{"formula": "Sc3Au2Hg3", "sg": "P-62m", "xc": "r2SCAN", "reflectance (450 nm) [%]": 42, "reflectance (550 nm) [%]": 53, "reflectance (633 nm) [%]": 55, "reflectance (650 nm) [%]": 57}
{"formula": "AgCa2Cu", "sg": "#123", "xc": "r2SCAN", "reflectance (450 nm) [%]": 43, "reflectance (550 nm) [%]": 66, "reflectance (633 nm) [%]": 66, "reflectance (650 nm) [%]": 63}
{"formula": "rutile GeO2", "case": "-2.25% (110) biaxial strain", "xc": "r2SCAN", "strain normal to the (110) plane [%]": 0.791}
{"formula": "Li3O4Ta", "sg": "#12", "xc": "DSH", "calculated band gap [eV]": 5.53, "observed": "Li3O4Ta (alloy, Fm-3m): band gap 4.65 eV"}